First-principles data

At the PBEsol+DMFT level, θ-MnN in I4/mmm ((001) in-plane biaxial strain of +2.4%, no out-of-plane cell relaxation) shows a highest long-lived on-site d-electron moment in the paramagnetic (PM) phase of 3.805 Bohr magnetons and a largest instantaneous d-shell moment m<sub>inst</sub> of 3.966 Bohr magnetons.
At the r2SCAN meta-GGA level, InGa<sub>6</sub> in P4/nbm shows a ρλ figure of merit along the worst transport axis of 12.3 ×10⁻¹⁶ Ω m².
At the PBE0 level, a magnesium–vacancy defect pair (Mg<sub>Sc</sub>–Va<sub>Sc</sub>) in cubic Sc<sub>2</sub>O<sub>3</sub> (remark: Mg_Sc–v_Sc(-4) may not be converged) shows a metastable (4-/3-) charge transition level above the VBM of 2.51 eV.
At the the RPA on formation and cohesion (on r2SCAN's orbitals) level, V3MoN4 in P-4m2 shows a RPA formation energy of -0.76 eV atom⁻¹.
At the r2SCAN meta-GGA level, ErZrSb(101) in I4/mmm (top layer half a layer of Er, then Sb) shows a workfunction of 3.5 eV.
In the lab, unstrained VPt3 (I4/mmm) shows a saturation moment per atom of 0.025 μB (4.2 K, high-field magnetization to 150 kOe). According to optB88-vdW, D022 VPt<sub>3</sub> in I4/mmm (uniaxial strain ε = +0.75% along [110]) has a magnetization M of 0.2 μ_B/atom.
At the r2SCAN with HSE06 band edges level, oxygen incorporated on the phosphorus sublattice (O<sub>P</sub>) in BeGeP<sub>2</sub> in I-42d shows a (0/+) charge transition level above the VBM of 0.33 eV, a (0/+) charge transition level below the CBM of 1.29 eV, a (-/0) charge transition level above the VBM of 1.05 eV and a (-/0) charge transition level below the CBM of 0.57 eV.
At the r2SCAN meta-GGA level, RuB in P6<sub>3</sub>/mmc (remark: without LO-TO splitting) shows a maximum zone-center phonon frequency (no LO-TO splitting) of 747 cm^-1.